orthorhombic Pb1 Si3 (Fmm2, #42)
functional: GGA-PBEsol
lowest optical phonon at the zone centre (negative if imaginary): 72.12 cm⁻¹
mean linear thermal expansion coefficient at 300 K: 2.784 10⁻⁶/K
mean Grüneisen parameter at 300 K: 0.357
heat capacity at constant pressure at 300 K: 87.28 J/(mol K)
entropy at 298.15 K: 120.96 J/(mol K)

Cd5STe4 (I-4m2)
functional: GGA-PBEsol
lowest optical phonon at the zone centre (negative if imaginary): 29.43 cm⁻¹
mean linear thermal expansion coefficient at 300 K: 3.562 10⁻⁶/K
mean Grüneisen parameter at 300 K: 0.381
heat capacity at constant pressure at 300 K: 242.0 J/(mol K)
entropy at 298.15 K: 463.1 J/(mol K)

trigonal Mg1 N2 Sn1 (P3m1, #156)
functional: PET-OMAD-S (machine-learned potential)
lowest optical phonon at the zone centre (negative if imaginary): 128.7 cm⁻¹
mean linear thermal expansion coefficient at 300 K: 5.414 10⁻⁶/K
thermal expansion coefficient across the c axis at 300 K: 3.789 10⁻⁶/K
thermal expansion coefficient along the c axis at 300 K: 8.663 10⁻⁶/K
mean Grüneisen parameter at 300 K: 0.886
heat capacity at constant pressure at 300 K: 74.92 J/(mol K)

trigonal ordered CdSe0.5Te0.5 (P3m1, #156)
functional: PET-OMAD-S (machine-learned potential)
lowest optical phonon at the zone centre (negative if imaginary): 29.33 cm⁻¹
mean linear thermal expansion coefficient at 300 K: 5.920 10⁻⁶/K
thermal expansion coefficient across the c axis at 300 K: 10.19 10⁻⁶/K
thermal expansion coefficient along the c axis at 300 K: -2.620 10⁻⁶/K
mean Grüneisen parameter at 300 K: 0.612
heat capacity at constant pressure at 300 K: 48.62 J/(mol K)

orthorhombic Ge1 Mg1 Sr1 (Pnma, #62)
functional: GGA-PBEsol
lowest optical phonon at the zone centre (negative if imaginary): 75.52 cm⁻¹
mean linear thermal expansion coefficient at 300 K: 16.55 10⁻⁶/K
mean Grüneisen parameter at 300 K: 1.378
heat capacity at constant pressure at 300 K: 72.84 J/(mol K)
entropy at 298.15 K: 108.69 J/(mol K)

orthorhombic Hf1 O8 Si1 Sn2 (Cmm2, #35)
functional: GGA-PBEsol
lowest optical phonon at the zone centre (negative if imaginary): 97.20 cm⁻¹
mean electronic relative permittivity: 4.425
mean linear thermal expansion coefficient at 300 K: 3.574 10⁻⁶/K
mean Grüneisen parameter at 300 K: 0.864
heat capacity at constant pressure at 300 K: 217.8 J/(mol K)
entropy at 298.15 K: 198.7 J/(mol K)

BeGeN2 (I-42d)
functional: r²SCAN
lowest optical phonon at the zone centre (negative if imaginary): 267.3 cm⁻¹
mean linear thermal expansion coefficient at 300 K: 3.686 10⁻⁶/K
mean Grüneisen parameter at 300 K: 0.868
heat capacity at constant pressure at 300 K: 58.76 J/(mol K)
entropy at 298.15 K: 41.20 J/(mol K)

monoclinic ordered Ga0.25Al0.75As (Cm, #8)
functional: r²SCAN
lowest optical phonon at the zone centre (negative if imaginary): 69.85 cm⁻¹
mean linear thermal expansion coefficient at 300 K: 4.331 10⁻⁶/K
mean Grüneisen parameter at 300 K: 0.606
heat capacity at constant pressure at 300 K: 44.60 J/(mol K)
entropy at 298.15 K: 56.32 J/(mol K)

WC-type NbN (P-6m2, #187), at 2.5 gigapascals
functional: GGA-PBEsol
lowest optical phonon at the zone centre (negative if imaginary): 532.8 cm⁻¹
mean linear thermal expansion coefficient at 300 K: 4.003 10⁻⁶/K
thermal expansion coefficient across the c axis at 300 K: 4.208 10⁻⁶/K
thermal expansion coefficient along the c axis at 300 K: 3.593 10⁻⁶/K
mean Grüneisen parameter at 300 K: 1.471
heat capacity at constant pressure at 300 K: 36.38 J/(mol K)
measured: NbN (cubic B1, Fm-3m) at ambient pressure: linear thermal expansion coefficient = 10 10⁻⁶/K (273 to 1273 K); NbN (cubic, Fm-3m) at ambient pressure: linear thermal expansion coefficient = 10.1 10⁻⁶/K (293 to 1273 K); NbN (fcc, Fm-3m) at ambient pressure: linear thermal expansion coefficient = 10.1 10⁻⁶/K; NbN (phase not stated) at ambient pressure: heat capacity = 38.99 J/(mol K) (298.15 K)

RhNiAl2 (Fm-3m)
functional: LDA
lowest optical phonon at the zone centre (negative if imaginary): 170.9 cm⁻¹
mean linear thermal expansion coefficient at 300 K: 10.24 10⁻⁶/K
mean Grüneisen parameter at 300 K: 2.016
heat capacity at constant pressure at 300 K: 92.32 J/(mol K)
entropy at 298.15 K: 106.92 J/(mol K)

cubic Ni1 Te2 (Pa-3, #205)
functional: r²SCAN
lowest optical phonon at the zone centre (negative if imaginary): 76.95 cm⁻¹
heat capacity at constant pressure at 300 K: 75.00 J/(mol K)
entropy at 298.15 K: 120.45 J/(mol K)
measured: Ni1 Te2 (CdI2 type, P-3m1): heat capacity = 75.93 J/(mol K) (298.15 K, calorimetry); Ni1 Te2 (P-3m1): standard entropy = 28.76 cal/(mol K) (298 K)

D03 Cu3Al
functional: GGA-PBEsol
lowest optical phonon at the zone centre (negative if imaginary): 161.2 cm⁻¹
mean linear thermal expansion coefficient at 300 K: 16.57 10⁻⁶/K
mean Grüneisen parameter at 300 K: 2.377
heat capacity at constant pressure at 300 K: 96.64 J/(mol K)
entropy at 298.15 K: 131.80 J/(mol K)
measured: Cu3Al (phase not stated): heat capacity = 97.24 J/(mol K) (290 to 373 K, mean over 17-100 C)

marcasite FeS2 (Pnnm), at 2 GPa
functional: GGA-PBEsol
lowest optical phonon at the zone centre (negative if imaginary): 211.0 cm⁻¹
mean linear thermal expansion coefficient at 300 K: 6.722 10⁻⁶/K
mean Grüneisen parameter at 300 K: 1.432
heat capacity at constant pressure at 300 K: 60.42 J/(mol K)
entropy at 298.15 K: 49.62 J/(mol K)
measured: FeS2 (Pa-3) at ambient pressure: Grüneisen parameter = 1.47 (derived from expansion, compressibility and heat capacity); FeS2 (cubic, Pa-3) at ambient pressure: linear thermal expansion coefficient = 8.78 10⁻⁶/K (298 K, X-ray camera); FeS2 (marcasite, Pnnm) at ambient pressure: heat capacity = 62 J/(mol K), standard entropy = 53.9 J/(mol K) (298 K)

chalcopyrite BeSnAs2
functional: r²SCAN
lowest optical phonon at the zone centre (negative if imaginary): 83.73 cm⁻¹
mean linear thermal expansion coefficient at 300 K: 5.830 10⁻⁶/K
mean Grüneisen parameter at 300 K: 0.734
heat capacity at constant pressure at 300 K: 87.52 J/(mol K)
entropy at 298.15 K: 115.52 J/(mol K)

cubic Ir1 Mg1 Ru1 Ta1 (F-43m, #216)
functional: PET-OMAD-S (machine-learned potential)
lowest optical phonon at the zone centre (negative if imaginary): 155.6 cm⁻¹
mean linear thermal expansion coefficient at 300 K: 7.117 10⁻⁶/K
mean Grüneisen parameter at 300 K: 1.838
heat capacity at constant pressure at 300 K: 92.80 J/(mol K)
entropy at 298.15 K: 118.68 J/(mol K)

arsenopyrite-type FeSbS
functional: GGA-PBEsol
lowest optical phonon at the zone centre (negative if imaginary): 105.8 cm⁻¹
mean linear thermal expansion coefficient at 300 K: 7.861 10⁻⁶/K
mean Grüneisen parameter at 300 K: 1.461
heat capacity at constant pressure at 300 K: 65.97 J/(mol K)
entropy at 298.15 K: 71.37 J/(mol K)

tetragonal B2 Ga1 N2 P1 (I-4m2, #119)
functional: PET-OMAD-S (machine-learned potential)
lowest optical phonon at the zone centre (negative if imaginary): 208.5 cm⁻¹
mean linear thermal expansion coefficient at 300 K: 4.784 10⁻⁶/K
thermal expansion coefficient across the c axis at 300 K: 5.711 10⁻⁶/K
thermal expansion coefficient along the c axis at 300 K: 2.931 10⁻⁶/K
mean Grüneisen parameter at 300 K: 1.077
heat capacity at constant pressure at 300 K: 92.52 J/(mol K)

CdSnBiSb (I212121)
functional: GGA-PBEsol
lowest optical phonon at the zone centre (negative if imaginary): 20.98 cm⁻¹
mean linear thermal expansion coefficient at 300 K: 2.339 10⁻⁶/K
mean Grüneisen parameter at 300 K: 0.244
heat capacity at constant pressure at 300 K: 97.36 J/(mol K)
entropy at 298.15 K: 194.52 J/(mol K)

orthorhombic Ag1 Lu1 Se3 Sr1 (Cmcm, #63)
functional: r²SCAN
lowest optical phonon at the zone centre (negative if imaginary): 37.06 cm⁻¹
mean linear thermal expansion coefficient at 300 K: 18.00 10⁻⁶/K
mean Grüneisen parameter at 300 K: 1.704
heat capacity at constant pressure at 300 K: 149.40 J/(mol K)
entropy at 298.15 K: 259.38 J/(mol K)

D022 NbAl3 (I4/mmm)
functional: PET-OMAD-S (machine-learned potential)
lowest optical phonon at the zone centre (negative if imaginary): 176.9 cm⁻¹
mean linear thermal expansion coefficient at 300 K: 15.21 10⁻⁶/K
thermal expansion coefficient across the c axis at 300 K: 13.23 10⁻⁶/K
thermal expansion coefficient along the c axis at 300 K: 19.16 10⁻⁶/K
mean Grüneisen parameter at 300 K: 2.227
heat capacity at constant pressure at 300 K: 91.12 J/(mol K)

cubic O1 Sc1 Zr3 (Pm-3m, #221)
functional: GGA-PBEsol
lowest optical phonon at the zone centre (negative if imaginary): 153.6 cm⁻¹
mean linear thermal expansion coefficient at 300 K: 7.223 10⁻⁶/K
mean Grüneisen parameter at 300 K: 1.287
heat capacity at constant pressure at 300 K: 116.10 J/(mol K)
entropy at 298.15 K: 150.95 J/(mol K)

tetragonal ordered Mg0.5Cd0.5Se (I-42d, #122)
functional: GGA-PBEsol
lowest optical phonon at the zone centre (negative if imaginary): 49.03 cm⁻¹
mean electronic relative permittivity: 5.895
mean linear thermal expansion coefficient at 300 K: 3.581 10⁻⁶/K
mean Grüneisen parameter at 300 K: 0.371
heat capacity at constant pressure at 300 K: 47.12 J/(mol K)
entropy at 298.15 K: 76.70 J/(mol K)

orthorhombic ordered Mg0.5Cd0.5Se0.25Te0.75 (Fmm2, #42)
functional: GGA-PBEsol
lowest optical phonon at the zone centre (negative if imaginary): 41.57 cm⁻¹
mean electronic relative permittivity: 6.799
mean linear thermal expansion coefficient at 300 K: 4.007 10⁻⁶/K
mean Grüneisen parameter at 300 K: 0.401
heat capacity at constant pressure at 300 K: 47.72 J/(mol K)
entropy at 298.15 K: 84.16 J/(mol K)

orthorhombic ordered In0.2Al0.8As0.8Sb0.2 (Imm2, #44)
functional: r²SCAN
lowest optical phonon at the zone centre (negative if imaginary): 55.03 cm⁻¹
mean linear thermal expansion coefficient at 300 K: 4.088 10⁻⁶/K
mean Grüneisen parameter at 300 K: 0.560
heat capacity at constant pressure at 300 K: 45.10 J/(mol K)
entropy at 298.15 K: 61.54 J/(mol K)

alpha-MgSO4
functional: r²SCAN
lowest optical phonon at the zone centre (negative if imaginary): 156.9 cm⁻¹
mean linear thermal expansion coefficient at 300 K: 11.99 10⁻⁶/K
mean Grüneisen parameter at 300 K: 1.114
heat capacity at constant pressure at 300 K: 95.40 J/(mol K)
entropy at 298.15 K: 85.44 J/(mol K)
measured: linear thermal expansion coefficient = 12.5 10⁻⁶/K (300 K, neutron powder diffraction); MgSO4 (orthorhombic): standard entropy = 91.6 J/(mol K) (298 K); MgSO4 (phase not stated): heat capacity = 96.5 J/(mol K) (298 K)

Sc3SnO (Pm-3m)
functional: PET-OMAD-S (machine-learned potential)
lowest optical phonon at the zone centre (negative if imaginary): 156.6 cm⁻¹
mean linear thermal expansion coefficient at 300 K: 11.93 10⁻⁶/K
mean Grüneisen parameter at 300 K: 1.649
heat capacity at constant pressure at 300 K: 113.55 J/(mol K)
entropy at 298.15 K: 138.75 J/(mol K)

trigonal Al2 Ga1 N3 (P-3m1, #164)
functional: GGA-PBEsol
lowest optical phonon at the zone centre (negative if imaginary): 168.2 cm⁻¹
mean linear thermal expansion coefficient at 300 K: 8.115 10⁻⁶/K
thermal expansion coefficient across the c axis at 300 K: 8.031 10⁻⁶/K
thermal expansion coefficient along the c axis at 300 K: 8.283 10⁻⁶/K
mean Grüneisen parameter at 300 K: 1.836
heat capacity at constant pressure at 300 K: 106.56 J/(mol K)

orthorhombic Ni2 Ta1 (Immm, #71)
functional: GGA-PBEsol
lowest optical phonon at the zone centre (negative if imaginary): 176.5 cm⁻¹
mean linear thermal expansion coefficient at 300 K: 8.139 10⁻⁶/K
thermal expansion coefficient across the c axis at 300 K: 7.738 10⁻⁶/K
thermal expansion coefficient along the c axis at 300 K: 8.942 10⁻⁶/K
mean Grüneisen parameter at 300 K: 1.850
heat capacity at constant pressure at 300 K: 72.60 J/(mol K)

orthorhombic ordered Si0.5Ge0.5 (I212121, #24)
functional: GGA-PBEsol
lowest optical phonon at the zone centre (negative if imaginary): 93.90 cm⁻¹
mean linear thermal expansion coefficient at 300 K: 3.668 10⁻⁶/K
mean Grüneisen parameter at 300 K: 0.531
heat capacity at constant pressure at 300 K: 21.59 J/(mol K)
entropy at 298.15 K: 25.91 J/(mol K)

cubic Lu3 Mg1 O1 (Pm-3m, #221)
functional: PET-OMAD-S (machine-learned potential)
lowest optical phonon at the zone centre (negative if imaginary): 92.85 cm⁻¹
mean linear thermal expansion coefficient at 300 K: 13.54 10⁻⁶/K
mean Grüneisen parameter at 300 K: 1.599
heat capacity at constant pressure at 300 K: 119.05 J/(mol K)
entropy at 298.15 K: 185.85 J/(mol K)

CaAg2Se2 (P-3m1)
functional: PET-OMAD-S (machine-learned potential)
lowest optical phonon at the zone centre (negative if imaginary): 61.16 cm⁻¹
mean linear thermal expansion coefficient at 300 K: 19.09 10⁻⁶/K
thermal expansion coefficient across the c axis at 300 K: 18.22 10⁻⁶/K
thermal expansion coefficient along the c axis at 300 K: 20.83 10⁻⁶/K
mean Grüneisen parameter at 300 K: 1.784
heat capacity at constant pressure at 300 K: 124.95 J/(mol K)

Mo2RhPt (P4/mmm)
functional: GGA-PBEsol
lowest optical phonon at the zone centre (negative if imaginary): 114.0 cm⁻¹
mean linear thermal expansion coefficient at 300 K: 7.034 10⁻⁶/K
thermal expansion coefficient across the c axis at 300 K: 7.550 10⁻⁶/K
thermal expansion coefficient along the c axis at 300 K: 6.004 10⁻⁶/K
mean Grüneisen parameter at 300 K: 2.329
heat capacity at constant pressure at 300 K: 97.76 J/(mol K)